1. P6₃/mmc Li₃P(0001)/Fm3̄m HfO₂(111) heterointerface: r2SCAN+rVV10 with HSE06 band edges barrier height for holes going from Li₃P to HfO₂ 4.31 eV, barrier height for electrons going from HfO₂ to Li₃P 0.164 eV
2. Sr₃CuGa₃ [C2/m, No. 12]: r2SCAN computed band gap 0.0 eV
3. CrMnSb2O8 [Cmmm], +1.5% shear strain between [010] and [100]: AM05 density of electronic states g(E) within roughly 0.4 eV on either side of the Fermi level 0.229 states/eV per atom, near-E_F spin polarization 64.67 %, maximum local spin moment 3.491 μ_B
4. BaBi₂S₄ [Cmcm, No. 63]: r2SCAN+rVV10 shifted to the HSE06 gap RI at 589 nm (along a) 4.17, refractive index n_b at 589 nm 3.55, n (E ∥ c, λ = 589 nm) 3.53
5. Zr₃Pd₂Al [P4/mmm, No. 123], yttrium incorporated on the zirconium sublattice (YZr) (next to 4 Al, 4 Pd and 4 Zr), 1-in-12 replacement: HSE06 (remark: doubtful: it relaxed to a cell whose proportions differ from the given one's by over 8%) density of electronic states g(E) within roughly 0.4 eV on either side of the Fermi level 0.675 states/eV per atom
6. TaVPt₂ [P4/mmm, No. 123]: r2SCAN density ρ 17 g/cm^3
7. La₃FeIn [Pm3̄m, No. 221]: r2SCAN (remark: metallic, and in good metals electrons carry most of the heat) ratio of bulk modulus to shear modulus 2.09, P-wave velocity V_P 3.49 km s⁻¹, shear wave velocity 1.89 km s⁻¹, v_m 2.11 km s⁻¹, T_D 204 K, theoretical minimum κ_L 0.43 W m-1 K-1
8. tantalum disulfide [P6̄2c, No. 190]: vdW-DF-cx average volume per atom 20 Å3/atom [experiment: TaS2 (Fmm2): volume 35.06 Å³/atom (diffraction)]
9. Ta₃Ru₄Cu [Pmmm, No. 47], ε = +4.5% along [001], all other strain components zero: r2SCAN (remark: without LO-TO splitting) ω_max(Γ) 215 cm^-1
10. YVPt₆ [P4/mmm, No. 123]: r2SCAN normalized volume derivative of the magnetic moment, (V/M)(dM/dV) 1.96, bulk modulus of elasticity 214 GPa
11. Tc2Co3Al [Cmmm]: r2SCAN enthalpy of formation -0.1 eV per atom
12. Ama2 Sr2SnS4(010) on Fd-3m Ge(110): r2SCAN+rVV10 with HSE06 band edges barrier height for holes going from Sr₂SnS₄ to Ge -1.79 eV, barrier height for electrons going from Ge to Sr₂SnS₄ 1.12 eV
13. SrCuSn₂Se₄ [Cmcm, No. 63]: r2SCAN+rVV10 average Bader charge of Sr 1.52 e, average Bader charge of Cu 0.37 e, average Bader charge of Sn 1.04 e, average Bader charge of Se -0.99 e
14. thorium oxyselenide [P4/nmm, No. 129]: r2SCAN electric field gradient (EFG) V_zz at thorium nuclei 12.0 ×10²¹ V/m², asymmetry parameter of the electric field gradient at Th 0.00, abs(C_Q) for Th 901 MHz, frequency of the uppermost Th NQR line 270 MHz, electric field gradient (EFG) V_zz at oxygen nuclei 0.27 ×10²¹ V/m², asymmetry parameter of the electric field gradient at O 0.00
15. La₈FeNi₂ [C2/m, No. 12]: r2SCAN elastic stiffness C11 41.3 GPa, elastic stiffness C12 17.8 GPa, elastic stiffness C13 17.5 GPa, elastic stiffness C22 45.2 GPa, elastic stiffness C23 10.2 GPa, elastic stiffness C33 51.2 GPa
16. Ti3Se4 [P63/m], double counting: fixed, bands: r2scan, kelvin: 600: r2SCAN+DMFT at 600 K with a fixed double counting, paramagnetic energy gap from paramagnetic DMFT 0.0 eV, ratio of the DMFT effective mass to the band mass 1.35, γ_DMFT per f.u. 9.6 mJ/(mol K²), largest persistent on-site moment along one axis in the paramagnetic DMFT solution 0.23 μ_B, largest instantaneous local magnetic moment along one axis from DMFT 1.57 μ_B [experiment: Ti3Se4 (C2/m): band gap 0 eV (metallic, no gap)]
17. Ca₃Mg₇Al₂ [R3̄m, No. 166]: r2SCAN worst-axis ρ_0λ 23.3 ×10⁻¹⁶ Ω m²
18. C₁₄H₁₂ClCuN₂O₄ [C2/c, No. 15]: r2SCAN+rVV10 enthalpy of formation -0.3 eV per atom
19. ordered BeGe₀.₅Si₀.₅P₂ [I4̄, No. 82]: ensemble Monte Carlo (on r2SCAN's valleys corrected by HSE06) electron drift velocity under an applied field of 100 kV/cm 1.12 10⁷ cm/s
20. LaAl₃Si₄ [P4̄m2, No. 115]: r2SCAN density ρ 3.62 g/cm^3, formation energy ΔE_cp relative to the most competing phases 280 meV/atom, E_coh 4.18 eV per atom, D(E_F) 0.41 per eV per atom
21. ordered PtSn₀.₅Si₀.₅ [P2₁/m, No. 11], (011) surface plane: PBEsol surface energy σ 1.0 J/m^2
22. ordered Sn₀.₂₅Ge₀.₇₅Te [R3m, No. 160]: r2SCAN+rVV10 elastic stiffness C11 87.1 GPa, elastic stiffness C12 18.5 GPa, elastic stiffness C13 21.9 GPa, elastic stiffness C33 36.0 GPa, elastic stiffness C44 31.6 GPa, elastic stiffness C14 19.5 GPa
23. Ti2MoSn [Cmcm]: r2SCAN elastic stiffness C11 221 GPa, elastic stiffness C12 102 GPa, elastic stiffness C13 128 GPa, elastic stiffness C22 257 GPa, elastic stiffness C23 73.1 GPa, elastic stiffness C33 285 GPa
24. Ti₇Sn₃O₂₀ [Cmmm, No. 65], conduction electrons: r2SCAN+SOC maximum S²σ/τ at 300 K 5.2 ×10¹⁰ W/(m K² s), maximum S²σ/τ at 600 K 12 ×10¹⁰ W/(m K² s), maximum S²σ/τ at 900 K 18 ×10¹⁰ W/(m K² s)